Simulation summary

ordered Sc0.5In0.5N (P3m1) by MACE-MPA-0 (machine-learned potential) → E_f -0.82 eV per atom
Lu2SnC (P6_3/mmc) by r2SCAN → E_f -0.72 eV per atom
AuAlGeSe4 (I-4) by r2SCAN+rVV10 → E_f -0.46 eV per atom
Au3Cd (I4/mmm) by r2SCAN → E_f -0.15 eV per atom
delta-Pd2Al3 by PBE → E_f -0.77 eV per atom
α2-Ti3Al by PBEsol → E_f -0.29 eV per atom; vs experiment: formation enthalpy -100 kJ/mol
MnAu2 (I4/mmm) by r2SCAN → E_f -0.30 eV per atom
MgIn2O4 (Imma) by HSE06 → E_f -1.94 eV per atom
ordered WSe1.5Te0.5 (Pmn2_1) by r2SCAN (remark: doubtful: it includes the strain energy of another functional's geometry) → E_f -0.47 eV per atom
Tl2Cu2SnS4 (C222) by HSEsol → E_f -0.32 eV per atom
BaPd2CSe (P4mm) by PET-MAD-S 1.6 (machine-learned potential) → E_f -0.27 eV per atom
K6Au2SiO4 (F-43m) by r2SCAN+rVV10 → E_f -1.38 eV per atom